Computed values

| crystal | symmetry | case | measured | theory | remark | result |
|---|---|---|---|---|---|---|
| MnGa2Se4 | I-4 | -1.2% biaxial strain in the (001) plane | unstrained MnGa2Se4 (I-4): ordered moment = 4.8 μB (for Mn, neutron powder diffraction at 4.2 and 3 K) | r2SCAN | - | maximum spin magnetic moment on a single atom 4.421 μ_B; E(ε) − E(0) 1.067 meV atom⁻¹; average in-plane stress (tensile positive) -0.583 GPa |
| CuBi2MnO6 | C2/m | - | - | HSE06 | not the ground state | maximum spin magnetic moment on a single atom 2.763 μ_B |
| Mn2CoAl | F-43m, No. 216 | - | - | PBEsol+SOC | - | maximum spin magnetic moment on a single atom 3.049 μ_B; max. abs. orbital moment on a single atom 0.059 μ_B |
| LaNi7O12 | Im-3, No. 204 | at 9 GPa | - | HSE06 | - | maximum spin magnetic moment on a single atom 1.096 μ_B |
| PrNi5 | P6/mmm, No. 191 | - | - | PBEsol+SOC | doubtful | maximum spin magnetic moment on a single atom 0.013 μ_B |
| KLiMnO2 | C2/m | spins ferromagnetic | - | HISS | - | maximum spin magnetic moment on a single atom 4.215 μ_B |
| MgVN2 | R-3m, No. 166 | (11-20) slab, 4.3 Å film | - | HSE06 | - | maximum spin magnetic moment on a single atom 0.873 μ_B |
| Na2ReF6 | P-3m1 | - | - | HSE06 | - | maximum spin magnetic moment on a single atom 1.512 μ_B |